DFT results

Mg3V2O8 in Cmce, Au substituting for V, 1 in 4 by r2SCAN meta-GGA (remark: doubtful: the moment doesn't fit the electron count, so bands are partly filled on this k-mesh) → net spin moment of the cell 1.5 μB, largest spin moment on one atom 0.391 μB
AuC₂SSc₄ in P6̄m2 by r2SCAN meta-GGA → magnetisation 0.051 T, spin polarisation at Fermi level 38 %
Ge₄NdNi₆ in P6̄m2, interstitial B atom by r2SCAN meta-GGA (remark: 4f moments left out) → binding energy of one added B atom -1.41 eV, volume that one added B atom takes up 9.0 Å³, change of the cell's net moment with one B atom added 0.00 μB
CsSSeY in R3m by PET-OMAD-S (machine-learned potential) → shear modulus (Hill average) 25.31 GPa, Young's modulus (Hill average) 62.94 GPa, elastic constant C11 72.53 GPa, elastic constant C12 24.24 GPa, elastic constant C13 21.78 GPa, elastic constant C33 88.56 GPa
MoNbO₆Sr₂ in C2/m by r2SCAN meta-GGA → Curie Weiss temperature -615 K
aluminium oxide in Pnma by HSE06+BSE → binding energy of the lowest direct exciton 0.889 eV, energy of the lowest bright exciton 4.646 eV, refractive index at 589 nm with excitons 1.685; vs measured: Al2O3 (R-3c): exciton binding = 0.13 eV (from a model of the critical points, by vacuum ultraviolet spectroscopy); Al2O3 (sapphire, R-3c): refractive index = 1.769 (at 589.3 nm, 293 K)
barium tritelluride in C2/m by PET-OMat-S (machine-learned potential) (remark: doubtful: the cell is unstable against strain in DFT) → shear modulus (Hill average) 12.39 GPa, Young's modulus (Hill average) 31.73 GPa, Poisson's ratio (Hill average) 0.281, longitudinal speed of sound in a polycrystal 2.698 km/s, transverse speed of sound in a polycrystal 1.490 km/s, elastic Debye temperature 146.2 K
SrAl2O4 in C2, (001) surface, ending in O over Al, from the bulk band edges by HSE06 hybrid DFT → surface ionization energy 8.38 eV
As₈Ni₃Rh in P2/m by r2SCAN meta-GGA → interband ε2 (0.5 eV) 22, interband ε2 (0.75 eV) 29, interband ε2 (1 eV) 26, interband ε2 (1.25 eV) 25, interband ε2 (1.5 eV) 26, interband ε2 (2 eV) 24
NiSiSr in P2₁/c by r2SCAN meta-GGA → states at the Fermi level per eV per atom of its element (Sr 4d) 0.27, states at the Fermi level per eV per atom of its element (Ni 3d) 0.36, states at the Fermi level per eV per atom of its element (Si 3p) 0.38
SnSiSe4 in P-42c by r2SCAN+rVV10 → bulk modulus 30 GPa
GeSn₂Y₄ in C2/m by HSE06 hybrid DFT → sizes of the largest moments within atomic spheres (Y) 0.14 μB
Sc5Ni2Te2 in Pnma by r2SCAN meta-GGA → mean Bader charge (Sc) 1.38 e, mean Bader charge (Ni) -1.88 e, mean Bader charge (Te) -1.56 e
tetragonal TaRu(101)/hexagonal Sc₂O₂S(0001) stack by r2SCAN+rVV10 → shortest distance across 2.04 Å, interface dipole 0.985 eV
Rb3H2I in P-3m1 by r2SCAN meta-GGA → r2SCAN gap without the coupling 3.68 eV
Se₄Te in Cc by r2SCAN+rVV10 → energy above hull 117 meV/atom, cohesive energy 2.55 eV/atom, density 4.58 g/cm³, formation energy with spin-orbit coupling 0.111 eV/atom